According to DFT (LDA), the (010) face of TiTaNi2Si2 in Amm2 (film 7.9 angstroms in thickness) has a DOS within ~0.2 eV of EF of 0.797 states/eV per atom.
At the rSCAN level, Al2C3 in C2/m shows a DOS within ~0.2 eV of EF of 0.204 states/eV per atom.
At the DFT (r2SCAN) level, the (10-11) face of Co2ZnSn4 in R-3m (film 10.8 angstroms in thickness) shows a DOS within ~0.2 eV of EF of 0.653 states/eV per atom.
According to hybrid DFT (HSE06), HfCo2Si2 in I4/mmm has a DOS within ~0.2 eV of EF of 0.284 states/eV per atom.
At the r2SCAN+SOC level, MgRh2O6 in P-31m shows a DOS within ~0.2 eV of EF of 0.865 states/eV per atom.
Experimentally, CrPt3 (Pm-3m) has an ordered moment of 2.88 μB (for Cr, polarized neutron diffraction). According to v2-sregTM, CrPt3 in P63/mmc has a DOS within ~0.2 eV of EF of 1.518 states/eV per atom, a spin polarization near the Fermi level of 51.56 % and a largest on-site spin moment of 2.642 μ_B.
According to rev-vdW-DF2, TaW2S4Se2 in P3m1 (+2.25% biaxial strain in the (0001) plane, other dimensions held) has a DOS within ~0.2 eV of EF of 0.292 states/eV per atom, a total energy per atom referenced to zero strain of 14.42 meV/atom and a mean in-plane normal stress in the tension-positive convention of 5.189 GPa.
According to mBEEF, Hf3InN in Pmmm has a DOS within ~0.2 eV of EF of 0.612 states/eV per atom.
According to r2SCAN+rVV10, Mn5Al2 in C2/m (pressure: 6 GPa) has a DOS within ~0.2 eV of EF of 0.818 states/eV per atom.
According to DFT (PBEsol), NbIr in P4/mmm (-1% strain applied along the [100] axis) has a DOS within ~0.2 eV of EF of 0.819 states/eV per atom, an avg. Fermi velocity vF of 6.209 10⁵ m/s, a total energy per atom referenced to zero strain of 2.166 meV/atom and a uniaxial stress (+ tensile, − compressive) of -3.974 GPa.
According to OFR2, WSi in P4/nmm (+2% uniaxial strain along [100]) has a DOS within ~0.2 eV of EF of 0.265 states/eV per atom, an avg. Fermi velocity vF of 4.475 10⁵ m/s, a total energy per atom referenced to zero strain of 4.572 meV/atom and a uniaxial stress (+ tensile, − compressive) of 5.289 GPa.
According to hybrid DFT (HSE06), Cu2Sn in P-3m1 (using the Cu2Al cell parameters) has a DOS within ~0.2 eV of EF of 0.245 states/eV per atom.
According to r2SCAN-L, Ca3CoO in Pm-3m has a DOS within ~0.2 eV of EF of 0.509 states/eV per atom, a spin polarization near the Fermi level of -1.48 % and a largest on-site spin moment of 1.706 μ_B.
According to DFT (r2SCAN), Ni3In2Se2 in R-3m has a DOS within ~0.2 eV of EF of 0.512 states/eV per atom.
At the SCAN level, cubic BaNbO3 shows a DOS within ~0.2 eV of EF of 0.258 states/eV per atom.
According to DFT (PBEsol), La3ZrIr2Rh2 in P4mm (on the lattice of Y3ZrIr2Rh2) has a DOS within ~0.2 eV of EF of 0.556 states/eV per atom.